| Compound | Space group | Case | lab value | Functional | Remark | Result |
|---|---|---|---|---|---|---|
| Zr6BiSb | Pm-3 | - | - | r2SCAN | - | energy of formation -0.37 eV/atom |
| Tl2AgF7 | Cmmm | - | - | r2SCAN | - | mean electron mass 0.39 m_e |
| rock-salt TiC | Fm-3m | - | volume = 10.13 Å³/atom (diffraction) | SCAN | - | volume 10.1 Å³/atom |
| tugarinovite (MoO2) | - | double counting: following, bands: r2scan, kelvin: 600 | - | r²SCAN+DMFT at 600 K | - | magnetic ions' share of the states at the poorer edge of the gap by DMFT, taken as 0 if there is no gap or a wide band sets it 0.00 % |
| ScRhAs | P-62m | - | - | r2SCAN | - | nearest neighbours (Rh–As) 2.53 Å; nearest neighbours (Sc–As) 2.77 Å |
| SrAl4O7 | Pmn21 | electrons | - | HSE06+SOC | - | Seebeck coefficient at 300 K (doping 1e+18 per cm³) -384 μV/K; Seebeck coefficient at 300 K (doping 1e+19 per cm³) -195 μV/K; Seebeck coefficient at 300 K (doping 1e+20 per cm³) -59 μV/K |
| Er4Rh7Sb6 | Im-3m | - | - | r2SCAN | - | highest phonon frequency 231 cm-1; mean phonon frequency 130 cm-1; Debye temperature of the mean phonon frequency 250 K; widest phonon gap 0 cm-1; zero point energy 24.2 meV/atom; isochoric specific heat at 298 K 0.193 J/(g K) |
| La5P3Te | C2/m | - | - | HSE06 | - | volume 30.3 Å³/atom |
| VNiIr | Cm | - | - | r2SCAN | - | resistivity times mean free path along worst axis 19.9 ×10⁻¹⁶ Ω m² |
| Heusler MnFe2Si | - | ε_[001] = +0.75%, uniaxial | - | r2SCAN | - | density of states within about 0.2 eV of the Fermi level 0.847 states/eV per atom; mean Fermi velocity 1.576 10⁵ m/s; spin polarisation near the Fermi level 99.29 %; largest spin moment on one atom 2.819 μB; energy relative to the unstrained cell -0.656 meV/atom; uniaxial stress, positive in tension -1.253 GPa |
| C10H10Br4N2Pt | C2/m | - | - | evGW0@r²SCAN | - | calculated smallest direct gap 2.872 eV |
| DyMoO4Cl | C2/m | at 300 K | - | r2SCAN | - | cubic forces at classical thermal displacements percent of harmonic 14; four phonon percent of heat carrying phonons scattering 21; tunnelling percent of conductivity 17 |
| CN | Pnnm | +1% [010] uniaxial strain, lateral dimensions fixed | - | B3LYP | - | calculated band gap 5.70 eV |
| Sc4IrAg3 | P4/mmm | - | - | r2SCAN | - | bulk modulus 103 GPa |
| V2WOs | Fm-3m | (211) facet | - | r2SCAN | - | work function 4.18 eV |
| InI | Cmcm | holes | - | HSE06+SOC | - | highest power factor over relaxation time (300 K) 7.6 ×10¹⁰ W/(m K² s); highest power factor over relaxation time (600 K) 22 ×10¹⁰ W/(m K² s); highest power factor over relaxation time (900 K) 38 ×10¹⁰ W/(m K² s) |
| M-type hexaferrite SrFe12O19 | - | - | - | r²SCAN+U and HSE06 | - | highest polar longitudinal frequency 716 cm-1 |
| Na2Ga3Sb3 | Pnma | - | - | r²SCAN+rVV10 | - | calculated least direct gap with spin-orbit coupling 0.59 eV |
| TlMnPuS3 | P21/m | - | - | r²SCAN+rVV10 | - | energy above hull 41 meV/atom; cohesive energy 4.46 eV/atom; density 6.29 g/cm³; formation energy with spin-orbit coupling -1.301 eV/atom |
| TiIr3 (110) grown on BAs (110) | - | - | - | r²SCAN+rVV10 | - | shortest distance across 2.06 Å; interface dipole -0.39 eV |
| TaB | Fm-3m | - | - | HSE06 | - | Poisson's ratio (Hill average) 0.236; longitudinal speed of sound in a polycrystal 6.144 km/s; transverse speed of sound in a polycrystal 3.611 km/s; elastic Debye temperature 520.9 K |
| C5H10N2O7P2 | P-1 | - | - | r²SCAN+rVV10 shifted to the HSE06 gap | - | onset of direct absorption at 1 per μm 6.17 eV; calculated onset above band gap 0.04 eV; onset of direct absorption at 10 per μm 6.35 eV; direct absorption at 589 nm 0.00 per μm; efficiency of an ideal solar cell 0.5 μm thick by direct absorption 0.0 % |
| Fe5As | Cmmm | (010) surface, 5.9 Å film | - | r²SCAN+SOC | doubtful: it includes the strain energy of another functional's geometry | surface energy 2.84 J/m2 |
| Nb5Ge3 | I4/mcm | - | - | r2SCAN | - | energy of formation -0.56 eV/atom |
| NaLiMnSe2 | P3m1 | - | - | HSE06 | - | calculated least direct gap 3.13 eV |
| Si0.7B0.3O1.85 glass | - | - | - | r²SCAN+rVV10 | a learned potential made the glass | electronic dielectric constant 2.13; static dielectric constant 3.66 |
| wurtzite CdTe | - | - | a = 4.6, c = 7.5 Å (wurtzite), density = 5.9 g/cm³ (wurtzite, 300 K) | HSE06 | - | lattice constant a 4.637 Å; lattice constant c 7.598 Å; density 5.635 g/cm³; mean distance to the nearest neighbour 2.841 Å |
| ZrRhGa5 | P4/mmm | - | - | r2SCAN | - | absorption of a small sphere in water (400 to 700 nm) 14 μm²/μm³; absorption of a small sphere in water (700 to 1350 nm) 6.0 μm²/μm³ |
| Y6MoO12 | R-3 | holes | - | r²SCAN+SOC | - | Seebeck coefficient at 900 K (doping 1e+18 per cm³) 847 μV/K; Seebeck coefficient at 900 K (doping 1e+19 per cm³) 649 μV/K; Seebeck coefficient at 900 K (doping 1e+20 per cm³) 450 μV/K; Seebeck coefficient at 900 K (doping 1e+21 per cm³) 251 μV/K |
| Ba2ZnBi2 | Ibam | La on Ba's site, in the growth that favours it most | - | r²SCAN+rVV10 with HSE06 band edges | - | formation energy with Fermi level in mid gap 0.56 eV |
| Y2MnSe4 | Fd-3m | at 600 K | - | r²SCAN+rVV10 | - | frequency below which heat is carried in 100 nm grains (50%) 44 cm-1; frequency below which heat is carried in 100 nm grains (90%) 127 cm-1 |
| InGaO3 | R-3 | magnesium-for-indium substitution (Mg_In) | - | HSE06 | - | transition level above valence band (+1/0) 0.45 eV; transition level below conduction band (+1/0) 2.97 eV; transition level above valence band (0/-1) 0.84 eV; transition level below conduction band (0/-1) 2.58 eV |